We ran r²SCAN on KH2F3 (C2/c) and found that its electron occupation of the 3p subshell per potassium atom is 6.0, its K 3p-band center vs. VBM (occupied states) is -8.80 eV, its electron occupation of the 1s subshell per hydrogen atom is 0.3, its H 1s-band center vs. VBM (occupied states) is -4.68 eV, its electron occupation of the 2p subshell per fluorine atom is 5.7 and its F 2p-band center vs. VBM (occupied states) is -1.14 eV. We ran r²SCAN on TaIrB3 (Cmcm) and found that its reflectance at a wavelength of 450 nm is 55 %, its reflectance at a wavelength of 550 nm is 50 %, its reflectance at a wavelength of 633 nm is 55 % and its reflectance at a wavelength of 650 nm is 56 %. We ran r2SCAN+U on Li4Mn3Fe(BO3)4 (P1) and found that its formation energy from the elements is -2.4 eV/atom. When Ba2IrPtAl4 (Amm2) is calculated with r²SCAN, the volume per atom is 24 A^3/atom. We ran r2SCAN with HSE06 band edges on the F_O defect in Na5Nd4Si4O16F (I-4) (site 8g at 0.2 0.77 0.05, in the growth that favours it most) and found that its E_form (EF at midgap) is -0.05 eV. When the ZnSe(001)/Sc3Si5 interface is calculated with r2SCAN with HSE06 band edges (remark: this method failed a lab check: a barrier's change between two contacts on one III–V crystal; this method failed a lab check: a barrier's change between two nitrides or other such compounds on Si or Ge), the electron injection barrier is 0.49 eV and the hole injection barrier is 1.80 eV. When K4CdP2 (R-3m) is calculated with r²SCAN, the bulk elastic modulus is 18 GPa. When demicheleite-(Cl) (BiSCl) (Pnma) is calculated with GGA-PBE (remark: it relaxed far from the starting structure), the formation energy from the elements is -0.7 eV/atom. In the lab, it shows a formation enthalpy of -208 kJ/mol (at 298 K, from decomposition pressures).